Computed values

- CrMn4Rh10Ga5 (No. 166): r2SCAN formation energy -0.7 eV per atom
- a-Ge34Sb13Se30Te23: r²SCAN+rVV10 (remark: a learned potential made the glass) mean Born charge (Ge) 2.01 e, mean Born charge (Sb) 2.38 e, mean Born charge (Se) -2.07 e, mean Born charge (Te) -1.64 e
- MgNiF6 (No. 166): r²SCAN+U+rVV10 formation energy -2.3 eV per atom
- NaCl-type copper monobromide: r2SCAN energy above hull 199 meV/atom, cohesive energy 2.79 eV/atom, density 6.21 g/cm³ [measured: CuBr (F-43m): cohesive energy = 135 kcal/mol, or 2.93 eV per atom (thermochemical cycle); CuBr (sphalerite, F-43m): density = 5.26 g/cm³ (shock-synthesized, metastable contracted cell)]
- Zr3Au4 (I4/mmm): r2SCAN permittivity at 633 nm (ε1) 11, permittivity at 633 nm (ε2) 21
- ScFe5Ga7 (No. 44): r2SCAN states at the Fermi level per eV per atom of its element (Sc 3d) 0.61, states at the Fermi level per eV per atom of its element (Fe 3d) 0.63, states at the Fermi level per eV per atom of its element (Ga 4s) 0.032, states at the Fermi level per eV per atom of its element (Ga 4p) 0.16
- CaY3Ru (No. 12), 99Ru Mössbauer parameters: r2SCAN isomer shift against Ru metal (Ru) 0.22 mm/s, quadrupole coupling (Ru) 0.49 mm/s, field gradient Vzz (Ru) 6.28 ×10²¹ V/m², field gradient's asymmetry (Ru) 0.86
- HfZrTaS6 (No. 149): HSE06+D3(BJ) density of states within about 0.4 eV of the Fermi level 0.336 states/eV per atom
- hcp Ba (P63/mmc), started as Cmcm: HSE06 density of states within about 0.2 eV of the Fermi level 1.135 states/eV per atom
- BeZnSi2As4 (No. 82), at T = 300 K: r2SCAN cubic forces at classical thermal displacements percent of harmonic 15, four phonon percent of heat carrying phonons scattering 8, tunnelling percent of conductivity 0.00
- chalcopyrite AgAlS2 (I-42d), at 3 GPa: HSE12 volume 20 Å³ per atom [measured: AgAlS2 (I-42d) at ambient pressure: volume = 20.80 Å³/atom (diffraction)]
- Mg3FeO4 (No. 12): r²SCAN+U formation energy -2.6 eV per atom
- Nb2O(PO4)2 (No. 64): r2SCAN mean electron effective mass 3.30 electron masses
- CeAg2ZnF8 (No. 2): r2SCAN electron mass (along a) 5.6 m_e
- Na3Ag5F8 (No. 166): r2SCAN energy above hull 20 meV/atom, cohesive energy 3.35 eV/atom, density 5.70 g/cm³
- CaAg2GaF8 (No. 10): r2SCAN vibrational free energy (50 K) 43 meV/atom, vibrational free energy (100 K) 39 meV/atom, vibrational free energy (200 K) 23 meV/atom, vibrational free energy (298 K) -3 meV/atom, vibrational free energy (600 K) -122 meV/atom, vibrational free energy (1000 K) -338 meV/atom
- BiMnSe3 (P21/m), (100) surface, 12.0 Å film: mBEEF (remark: doubtful: it includes the strain energy of another functional's geometry) surface energy 0.0 J/m²
- Zr4TaFe5 (No. 123): r2SCAN largest spin moment within a sphere 1.50 μB
- KLuFeS3 (No. 8): r2SCAN theoretical band gap 0.2 eV
- Ti4SiAsN2 (No. 187): r2SCAN field gradient Vzz (Si) -7.73 ×10²¹ V/m², field gradient's asymmetry (Si) 0.00, field gradient Vzz (As) -9.07 ×10²¹ V/m², field gradient's asymmetry (As) 0.00, quadrupole coupling size (As) 68.2 MHz, highest NQR line (As) 34.1 MHz
- Sc2AlCrS6 (R3): r2SCAN magnetisation 0.18 T
- LaCuMg2S4 (No. 63): r²SCAN + SOC undoped conductivity over relaxation time (900 K) 0.00059 ×10¹⁸ per Ω m s
- CsPbVO4 (No. 11): r²SCAN shifted to the HSE06 gap refractive index at long wavelengths 1.90, electronic permittivity 3.59, refractive index at 589 nm 1.94, birefringence at long wavelengths 0.064, birefringence at 589 nm 0.076, Abbe number 27
- M-diniobium pentoxide (No. 139), +2% uniaxial deformation along [110]: PBEsol theoretical smallest direct gap 1.970 eV [measured: unstrained Nb2O5 (orthorhombic T-phase, Pbam): band gap = 3.42 eV (powder, UV-vis spectroscopy)]
- NiCrCl6 (No. 162): r²SCAN+U+rVV10 theoretical band gap 0.0 eV
- NiPt2Se6 (C2/m): HSE06 + SOC undoped Seebeck coefficient (third, 300 K) -302 μV/K, undoped Seebeck coefficient (third, 600 K) -222 μV/K, undoped Seebeck coefficient (third, 900 K) -187 μV/K
- CuPt-ordered Ga0.5Al0.5As, Mg incorporated on the Ga sublattice, at the allowed chemical potentials that minimize its formation energy: r²SCAN with HSE06 band edges formation energy with Fermi level in mid gap 0.41 eV
- Cs3Rb2PuF9 (No. 164): r²SCAN+U electrons per atom (filled shells, Pu 5f) 4.6, band centre from the valence band top (filled shells, Pu 5f) -1.17 eV, electrons per atom (filled shells, F 2p) 5.7, band centre from the valence band top (filled shells, F 2p) -2.19 eV
- Co2AsO6 (P-31m): LDA net magnetic moment 0.1 μB per atom
- Rh4Pt3Sn (No. 12): r2SCAN interband ε2 (0.5 eV) 199, interband ε2 (0.75 eV) 111, interband ε2 (1 eV) 74, interband ε2 (1.25 eV) 52, interband ε2 (1.5 eV) 38, interband ε2 (2 eV) 23
- ScAgSn (P63mc): r2SCAN states at the Fermi level per eV per atom of its element (Sc 3d) 0.35, states at the Fermi level per eV per atom of its element (Ag 4d) 0.027, states at the Fermi level per eV per atom of its element (Sn 5s) 0.003, states at the Fermi level per eV per atom of its element (Sn 5p) 0.071
- Pd2RhGe (No. 69): r2SCAN resistivity times mean free path along worst axis 19.1 ×10⁻¹⁶ Ω m²